Calculated properties

r2SCAN+rVV10 predicts that C13H18N6O (P-1) has a convex hull distance ΔE_hull of 214 meV atom⁻¹, a cohesive energy E_c of 4.66 eV per atom and a mass per unit volume of 1.41 g cm⁻³.
r2SCAN+rVV10 predicts that O4 Sc1 V1 (P2/c) has an E_f of -3.2 eV per atom.
r²SCAN predicts that Yb2PdGe6 (Cmce) has an unscreened intraband plasma energy of 2.21 eV, a smallest principal value of unscreened ħω_p of 1.83 eV, a lowest plasmon frequency of 15.49 eV, a solar absorptance of an opaque sample of 47 %, a visible light transmission (VLT) through a 10 nm film of 20 % and a hyperbolic bandwidth of 0.00 eV.
HSE06 + spin-orbit coupling predicts that n-type carriers in Ag1 As1 Rb2 S4 (P-1) has a thermopower at 300 K for a doping level of 1e+18 cm⁻³ of -423 uV/K, a thermopower at 300 K for a doping level of 1e+19 cm⁻³ of -233 uV/K, a thermopower at 300 K for a doping level of 1e+20 cm⁻³ of -96 uV/K and a thermopower at 300 K for a doping level of 1e+21 cm⁻³ of -37 uV/K.
HSE predicts that Ga2 S1 Se2 (I4_1md) (P = 2 GPa) has a volume of 26 Å³/atom.
r²SCAN gives Ir1 Sc3 Zn8 (R3m) a ħω_p of 2.36 eV, a root-mean-square Fermi velocity of 3.01 ×10⁵ m/s, a ρ·λ of 28.0 ×10⁻¹⁶ Ω m², a lowest plasma frequency ω_p of 1.41 eV, a largest principal plasma frequency of 2.71 eV and a ρλ along the most favorable axis of 21.2 ×10⁻¹⁶ Ω m².
r²SCAN predicts that Ba1 Tl2 (Imma) has a lowest zone-center optical phonon frequency (negative if imaginary) of 23.85 1/cm.
HSE06 + spin-orbit coupling gives n-type carriers in O15 P4 Si1 Y2 (P2_12_12) a thermopower at 300 K for a doping level of 1e+18 cm⁻³ of -414 uV/K, a thermopower at 300 K for a doping level of 1e+19 cm⁻³ of -223 uV/K and a thermopower at 300 K for a doping level of 1e+20 cm⁻³ of -74 uV/K.
r2SCAN+rVV10 predicts that amorphous (Ta2O5)0.201(TiO2)0.351(ZrO2)0.351(Y2O3)0.097 (remark: a learned potential made the glass) has a dens. of 6.00 g cm⁻³.
r²SCAN gives NaScTe2 (R-3m) an E_f of -1.4 eV per atom.
MACE-MPA-0 (machine-learned potential) predicts that Ge2 Se8 Si1 Sn1 (P-4) has a bulk modulus B of 16 GPa.
r²SCAN predicts that Cl2 F4 Os1 Tl2 (C2/m) has a total magnetic moment per atom of 0.0 μB per atom.
r²SCAN gives Er3 Os1 (Pnma) a density of states at the Fermi level with spin-orbit coupling of 0.61 per eV per atom.
HSE06 + spin-orbit coupling predicts that p-type conduction in As2 O7 Zr1 (C2/c) has a thermopower at 300 K for a doping level of 1e+18 cm⁻³ of 684 uV/K, a thermopower at 300 K for a doping level of 1e+19 cm⁻³ of 486 uV/K, a thermopower at 300 K for a doping level of 1e+20 cm⁻³ of 290 uV/K and a thermopower at 300 K for a doping level of 1e+21 cm⁻³ of 116 uV/K.
Measurements on unstrained Ge2 Mn2 U1 (I4/mmm) find a band gap of 0 eV (a metal, no gap). HSE gives Ge2 Mn2 U1 (I4/mmm) ((001) biaxial strain, ε = +1.2%) a calculated band-gap energy of 0.0 eV.
PBE0 gives a La–Y defect pair (La_Ca–Y_Ca) in α-CaF2 (remark: the host may rearrange around La_Ca–Y_Ca(0); the host may rearrange around La_Ca(-1)) an association energy ((La_Ca–Y_Ca)× from La_Ca′ + Y_Ca•, isolated defects minus complex) of 0.97 eV.
r2SCAN + spin-orbit coupling predicts that n-type carriers in perovskite HoScO3 has a thermopower at 900 K for a doping level of 1e+18 cm⁻³ of -867 uV/K, a thermopower at 900 K for a doping level of 1e+19 cm⁻³ of -669 uV/K, a thermopower at 900 K for a doping level of 1e+20 cm⁻³ of -471 uV/K and a thermopower at 900 K for a doping level of 1e+21 cm⁻³ of -274 uV/K.
HSE predicts that Hf2 Mg3 N6 Ti1(100) surface (C2/m) (13.2 Å thick) has a mean nearest-neighbor separation of 2.115 Å, a height difference between the highest and lowest nuclei in the film of 11.05 Å and a minimum nearest-neighbour distance of 2.006 Å.
r2SCAN+rVV10 predicts that Pm-3m YPt3(111) on P63/mmc Ti2AlN(0001) has an ideal work of separation of 5.29 J m-2, a shortest interatomic distance across the interface of 2.67 Å and a contact potential of -0.50 eV.
r2SCAN+rVV10 predicts that NiGe(011) [Pnma]/Si2N2O(110) [Cmc2_1] has a shortest interatomic distance across the interface of 1.88 Å and a dipole potential step across the interface of -0.39 eV.
HSE predicts that H on O's site in amorphous ZnSnO3 (remark: this method failed its lab check; a learned potential made the glass; often metastable) has a SD of the (+1/-1) level above E_V over sites of 0.27 eV.
r²SCAN gives Ca1 Sn2 Sr1 (P4/mmm) a Ca quadrupolar coupling magnitude of 1.33 MHz, a highest pure quadrupole resonance frequency of calcium of 0.285 MHz, an EFG V_zz (Sn) of -25.9 ×10²¹ V/m² and a quadrupole asymmetry parameter for tin of 0.09.
r²SCAN gives Eu3 Ga5 (Cmcm) a real permittivity ε′ at 633 nm of 8.7 and an ε″(633 nm) of 22.
r2SCAN-L predicts that TiNi2SiGe (P4/mmm) (2 + 2 superlattice) (remark: doubtful: it includes the strain energy of another functional's geometry) has an E_f of -0.4 eV per atom.